DFT results

[HSE06] Co2AgCu in I-4m2 (remark: doubtful: the cells may be in different spin or electronic states, so their differences needn't come from the stated change): DOS within ~0.4 eV of EF = 0.262 states/eV per atom, spin polarization near the Fermi level = -11.00 %, max. atomic spin moment ms = 2.181 Bohr magnetons
[r²SCAN0] Na2O2 in P-62m: atomic volume = 11.9 A^3/atom [lab value: volume = 12.40 Å³/atom (diffraction)]
[r²SCAN+SOC] half-Heusler HoNiSb, n-type carriers (remark: The undoped crystal's own electrons and holes change the coefficient by 10 μV/K or more up to 10¹⁹ per cm³ at 600 K and up to 10²⁰ at 900 K, and the second set's often at heavier doping and lower temperature too. Those values, of which some even have their sign reversed, hang on the gap, and on giving electrons and holes the same relaxation time. In the DFT code and without spin-orbit coupling, HSE06 gives these bands a gap of 0.44 eV): S (900 K, doping 1e+18 cm⁻³) = 19 uV/K, S (900 K, doping 1e+19 cm⁻³) = -62 uV/K, S (900 K, doping 1e+20 cm⁻³) = -295 uV/K, S (900 K, doping 1e+21 cm⁻³) = -147 uV/K
[rMGGAC] LaCdAsO in P4/nmm, on the lattice of LaZnAsO: calculated bandgap = 1.87 eV
[r²SCAN] Y3Au3Ga8 in C2/m: DOS at the Fermi level = 0.37 per eV per atom
[r²SCAN] strontium carbide in I4/mcm: formation energy = 0.11 eV per atom [lab value: SrC2 (tetragonal, I4/mmm): formation enthalpy = -84 kJ/mol, or -0.29 eV/atom]
[r²SCAN] Nd2MoO4(SeO3)2 in P-1: C24 = -6.6 GPa, C25 = -0.7 GPa, C26 = 9.2 GPa, C34 = 3.7 GPa, C35 = -10.3 GPa, C36 = 2.7 GPa
[r²SCAN+SOC] beta-strontium cyanamide in R-3m, holes: S (300 K, doping 1e+18 cm⁻³) = 597 uV/K, S (300 K, doping 1e+19 cm⁻³) = 401 uV/K, S (300 K, doping 1e+20 cm⁻³) = 215 uV/K, S (300 K, doping 1e+21 cm⁻³) = 80 uV/K